Simulation summary

| Formula | Space group | System | Theory | Remark | Result | observed |
|---|---|---|---|---|---|---|
| BaMoSbO6 | P312 | - | r²SCAN+U and HSE06 | - | ν of the strongest IR band 419 cm^-1; absolute infrared intensity of the most intense band 2353 km/mol; sum of IR intensities 7141 km/mol; maximum polar LO phonon wavenumber 694 cm^-1 | - |
| VO(H2PO4)2 | P4/ncc | - | r²SCAN+U | - | electron band mass 4.20 m_0 | - |
| Sr2AlTaO6 | I4/m | - | r²SCAN | without LO-TO splitting | ω_max(Γ) 868 cm^-1 | - |
| RePCl9 | P-1 | - | r²SCAN+rVV10 | - | stiffness coefficient c11 23.1 GPa; stiffness coefficient c12 11.1 GPa; stiffness coefficient c13 7.9 GPa; stiffness coefficient c22 24.3 GPa; stiffness coefficient c23 9.7 GPa; stiffness coefficient c33 29.5 GPa | - |
| rock-salt RbI | Fm-3m | - | r²SCAN+rVV10 | - | average on-site IFC (Rb) 26 N/m; average on-site IFC (I) 26 N/m | - |
| SrIn2O4 | Pnma | Sr vacancy | r²SCAN with HSE06 band edges | further charges may be stable | photoluminescence linewidth at 300 K for recombination of a conduction-band electron with the defect in charge state -1 0.59 eV | - |
| CmFeAsO | P4/nmm | - | r²SCAN | - | occupation number n_6d per Cm atom 1.5; centroid of the occupied Cm 6d PDOS (VBM set to zero) -4.59 eV; occupation number n_5f per Cm atom 7.1; centroid of the occupied Cm 5f PDOS (VBM set to zero) -2.99 eV; iron 3d occupation number per atom 6.7; occupied Fe 3d band center relative to the valence band maximum -3.03 eV | - |
| AuBa₃P | P2₁/m | - | r²SCAN+rVV10 | - | electric field gradient (EFG) V_zz at phosphorus nuclei 0.65 ×10²¹ V/m²; EFG asymmetry parameter η at the P site 0.01 | - |
| antifluorite Na2Se | Fm-3m | - | TPSS | - | volume 26.7 A^3/atom | volume 26.31 Å³/atom (diffraction) |
| Ag₂V₃TiZr₆ | I4mm | - | PBEsol | doubtful | volume 18.6 A^3/atom | - |
| β-molybdenum disilicide | P6₂22 | substitutional phosphorus impurity at the silicon site (P_Si), in the growth regime where the defect forms most readily | r²SCAN with HSE06 band edges | further charges may be stable | energy of formation for net charge +1 with the electron chemical potential at the VBM 0.88 eV; energy of formation for net charge 0 with the electron chemical potential at the VBM 1.42 eV | - |
| AlGaSSe₂ | Cc | neutral selenium monovacancy (V_Se) (next to 2 Al and 1 Ga), simulation box of 30 atoms | HSE06 | - | mean radial shift ⟨Δr⟩ of the defect's first neighbours (negative if inward) -0.160 angstrom; maximum displacement of a host atom from its unrelaxed position 0.859 angstrom | - |
| GaCrY₂C | P4/mmm | - | r²SCAN | - | gallium 4p occupation number per atom 2.4; barycentre of the filled part of the Ga 4p band referenced to the Fermi energy -1.81 eV; carbon 2p occupation number per atom 3.4; barycentre of the filled part of the C 2p band referenced to the Fermi energy -3.18 eV | - |
| GeSb₁₂O₂₀ | I23 | - | r²SCAN | - | volume 15.0 A^3/atom | - |
| ordered CdSb₀.₅As₀.₅ | P2₁/c | - | r²SCAN+rVV10 | - | calculated density 6.71 g cm⁻³; energy above the lowest-energy combination of other phases 12 meV/atom; cohesive energy of the solid 2.23 eV per atom | - |
| AlInCdTe₄ | I-4 | - | AMSET without the carriers' screening of phonons (r²SCAN's bands fitted to HSE06's, with spin-orbit coupling) | - | AMSET electron drift mobility at T = 900 K 17 cm² V⁻¹ s⁻¹; peak n-type thermoelectric power factor S²σ at 900 K from AMSET 14.9 μW/(cm K²); Seebeck coefficient calculated with AMSET at 900 K and an electron concentration of 10¹⁹ cm⁻³ -430 μV/K; zT_max (n-type, 900 K, assumed κ_lat) 0.84; electron mobility μ_e at 900 K along the second-highest-mobility axis (AMSET) 22 cm² V⁻¹ s⁻¹; inverse electron lifetime due to polar phonons in the impurity-free crystal at 900 K 174.6 per ps | - |
| KMnC₃N₃ | P2₁/c | - | r²SCAN | - | effective density of states in the valence band at 300 K 3.3e+19 cm⁻³; ΔE to next VB (same spin) 0.09 eV; separation of the valence-band edges of the two spin channels 0.79 eV | - |
| ordered SnS₁.₅Te₀.₅ | P3m1 | - | rev-vdW-DF2 | - | volume 25.2 A^3/atom | - |
| Li3GaF6 | P21/c | - | r²SCAN+D4 | - | calculated density 3.59 g cm⁻³ | - |
| Cr₃MoH₄ | P6₃/mmc | - | PBEsol | - | bulk modulus K 268 GPa | - |
| Al₀.₉₅Si₀.₀₅O₁.₀₅₃N₀.₃₁₅ glass | - | - | r²SCAN+rVV10 | a learned potential made the glass | mass density (ρ) 3.097 g cm⁻³; modulus of elasticity in tension 173.240 GPa; average cation CN 4.355; average bond length d_avg 1.822 angstrom; energy of formation from the elements -2.727 eV per atom | - |
| HfNBr | Pmmn | holes | r²SCAN with spin–orbit coupling | - | max. power factor/τ (T = 300 K) 6.6 ×10¹⁰ W/(m K² s); max. power factor/τ (T = 600 K) 13 ×10¹⁰ W/(m K² s); max. power factor/τ (T = 900 K) 19 ×10¹⁰ W/(m K² s) | - |
| YRhInGa4 | P4/mmm | - | r²SCAN | - | G 48.7 GPa; modulus of elasticity in tension 125 GPa; transverse contraction ratio 0.28; calculated density 7.36 g cm⁻³; bulk modulus 93.5 GPa; A_U 0.14 | - |
| Lu6RuO12 | R-3 | - | r²SCAN | - | Lu-projected ⟨ω_ph⟩ 130 cm^-1; Ru-projected ⟨ω_ph⟩ 259 cm^-1; O-projected ⟨ω_ph⟩ 413 cm^-1 | - |
| (1 0 0)-oriented Be₁₃Np surface | Fm-3c | outermost layer a half-occupied layer of Np, subsurface 2 Be | r²SCAN | - | mean in-plane tensile surface stress 1.8 N/m | - |
| (1 1 2)-oriented MoZrSi surface | Pnma | - | r²SCAN | - | E_vac − E_F 4.15 eV | - |
| lithium tetrabromogallate (LiGaBr₄) | P2₁/c | - | r²SCAN+rVV10 | - | G 8.8 GPa; modulus of elasticity in tension 21.7 GPa; transverse contraction ratio 0.24; calculated density 3.93 g cm⁻³; bulk modulus 13.6 GPa; A_U 0.35 | - |
| Si₀.₈₆Zr₀.₁₄O₀.₅₁₁N₀.₉₉₂ glass | - | - | r²SCAN | a learned potential made the glass | static dielectric constant 8.747 | - |
| NiCoMnGe | F-43m | - | r²SCAN | - | wavelength at the reflectance minimum 460 nm; reflectivity at the bottom of the spectral dip 38 % | - |
| AcLi₂PO | Cmcm | - | r²SCAN shifted to the HSE06 gap | - | calculated absorption edge offset above E_g 0.47 eV; lowest photon energy with direct absorption coefficient α_dir ≥ 10 μm⁻¹ 3.04 eV; direct optical absorption coefficient α at λ = 589 nm 2.6 per μm; ideal solar cell efficiency for a 0.5 μm thick absorber with direct absorption only 18.7 % | - |
| 86.4SiO₂-13.6Al₂O₃ glass (mol%) | - | - | r²SCAN | a learned potential made the glass | form. energy -2.924 eV per atom | - |
| GaHfGe | Cmcm | - | r²SCAN | - | germanium 4s occupation number per atom 1.3; barycentre of the filled part of the Ge 4s band referenced to the Fermi energy -8.84 eV; germanium 4p occupation number per atom 2.7; barycentre of the filled part of the Ge 4p band referenced to the Fermi energy -3.54 eV | - |